SiP (space group R3m); HSE06; calculated minimum direct band gap: 2.68 eV; calculated Eg (with SOC): 0.88 eV; vs measured: SiP (Cmc21): band gap 1.71 eV
O'3-NaNiO2; r2SCANh; calculated minimum direct band gap: 1.93 eV; crystallographic density Dx: 4.87 g/cm^3; ΔE vs. competing phases: -33 meV per atom; vs measured: density 4.72 g/cm³ (monoclinic low-temperature form)
La3Ga3Al2SnO14 (space group P321); GW (G0W0 from r2SCAN); calculated minimum direct band gap: 6.34 eV; Z_VBM: 0.77; quasiparticle residue at the bottom of the conduction band: 0.84; calculated Eg (with SOC): 6.25 eV; calculated spin-orbit-corrected direct band-gap energy: 6.35 eV
SrPb3F8 (space group I4/mmm); HSE06; calculated minimum direct band gap: 6.22 eV; calculated Eg (with SOC): 5.56 eV; calculated spin-orbit-corrected direct band-gap energy: 5.80 eV